First-principles data

Formula	Space group	Theory	Result	experiment
YPaO4	I41/amd	r2SCAN	mean atomic volume 13 Å³/atom	-
Ba3Ge2O4Te3	R3m	G0W0 with the Bethe-Salpeter equation (from r2SCAN)	calculated optical gap E_opt from G_0W_0 plus the Bethe-Salpeter equation 2.65 eV; lowest direct exciton energy (G0W0+BSE) 2.65 eV; calculated binding energy of the exciton associated with the optical gap 0.44 eV	band gap = 2.08 eV (trigonal)
Sr2Pd3Ag	P63/mmc	a learned potential, Reuss's bound at 300 K, on a structure that the potential relaxed and DFT didn't	MLIP-predicted bulk modulus (Reuss average) at 300 K 76.5 GPa	-
face-centered cubic Pt	-	GFN1-xTB (tight binding)	mean atomic volume 17 Å³/atom	volume = 15.08 Å³/atom (diffraction)